C3H18N9O8Ta (space group Pc) | r²SCAN+rVV10 | volume per atom 9.6 Å3/atom [experiment: volume 9.81 Å³/atom (293 K, diffraction)]
ordered InP0.5As0.5 (space group Pmn2_1), (110) face, slab thickness = 8.2 Å | HISS | theoretical lowest direct band-gap energy E_dir 1.594 eV
Ti6Pd5Sn (space group Immm) | DFT (r2SCAN) | Sn 5p electron count per atom (filled states) 3.2 | band center ε_5p − E_F of occupied Sn states -3.46 eV
ordered Ga0.75Al0.25P (space group I-42m), Cu_i | a hydrogen-like model (on r²SCAN's band mass) (remark: a hydrogen-like estimate) | E_C − E_D 0.04 eV | deepest defect level measured from the nearest band edge 0.04 eV
MgCu2SiSe2S2 (space group C2) | DFT (r2SCAN) | absolute value of the nuclear quadrupole coupling constant of magnesium 6.01 MHz | highest ν_NQR(Mg) 1.80 MHz | V_zz(Si) -0.134 ×10²¹ V/m² | EFG asymmetry parameter η at the Si site 0.96 | V_zz(Se) 25.0 ×10²¹ V/m² | EFG asymmetry parameter η at the Se site 0.15
Ga3Ir4ScY2 (space group P-4m2) | DFT (r2SCAN) | nearest-neighbour Ir–Ga distance 2.46 angstrom | nearest-neighbour Sc–Ir distance 2.62 angstrom | nearest-neighbour Y–Ga distance 3.12 angstrom
Rh4Hf2MgLi (space group R-3m) | DFT (r2SCAN) | bare plasma frequency ω_pl 4.81 eV | v_F,rms 6.37 ×10⁵ m/s | figure of merit ρ_0λ 14.7 ×10⁻¹⁶ Ω m² | minimum plasma frequency 4.79 eV | largest principal plasma frequency 4.82 eV | ρλ product along the best axis 14.7 ×10⁻¹⁶ Ω m²
MoCr3Se8 (space group Pm), temp. 300 K | r²SCAN+rVV10 | median heat-carrier speed in the least thermally conductive direction 1.3 km/s | median phonon lifetime (heat-carrying modes, minimum-κ direction) 68 ps